DFT results

Crystal, Space group, System, Theory, Result, lab value
V2AlC MAX phase, P63/mmc, -, optB88-vdW, a-axis lattice constant 2.908 Å; lattice parameter c 13.088 Å, "a = 2.91, c = 13.14 Å (powder, XRD)"
Cu2SnP2, P-3m1, -, DFT (r2SCAN), a-axis lattice constant 3.823 Å; lattice parameter c 6.623 Å; ρ_calc 6.095 g/cm³; average nearest-neighbour interatomic distance 2.396 Å, -
InSeO3F, P-1, -, DFT-PBEsol, a-axis lattice constant 4.173 Å; cell length b 6.252 Å; lattice parameter c 6.593 Å; ρ_calc 5.127 g/cm³; average nearest-neighbour interatomic distance 1.849 Å; min. internuclear distance 1.692 Å, -
KAg11V4O16, Pbca, -, HSEsol, a-axis lattice constant 10.325 Å; cell length b 16.640 Å; lattice parameter c 10.562 Å, -
Gd2Co2B3C, P1, at 3 GPa, DFT-PBEsol, a-axis lattice constant 3.729 Å; cell length b 3.786 Å; lattice parameter c 7.289 Å; ρ_calc 7.799 g/cm³; average nearest-neighbour interatomic distance 1.919 Å; shortest center-to-vertex distance in the Gd coordination polyhedron 2.630 Å, -
Hf2Pt2S3Se5, P3m1, +1% uniaxial strain along [1-100], HSE06+D3, a-axis lattice constant 3.684 Å; lattice parameter c 23.29 Å; ρ_calc 7.556 g/cm³; average nearest-neighbour interatomic distance 2.516 Å; shortest center-to-vertex distance in the S coordination polyhedron 2.414 Å; first-shell S bond distance (max.) 2.536 Å, -
Mn3B4, Immm, -, vdW-DF-cx, a-axis lattice constant 2.943 Å; cell length b 2.954 Å; lattice parameter c 12.603 Å, "a = 2.96, b = 3.032, c = 12.86 Å (diffraction, on the paper's own axes)"
pyrite-type germanium dioxide, -, -, hybrid DFT (HSE06), a-axis lattice constant 4.681 Å; ρ_calc 6.777 g/cm³; average nearest-neighbour interatomic distance 1.913 Å; shortest interatomic distance involving Ge 1.913 Å, "GeO2 (amorphous, glass): density = 3.65 g/cm³"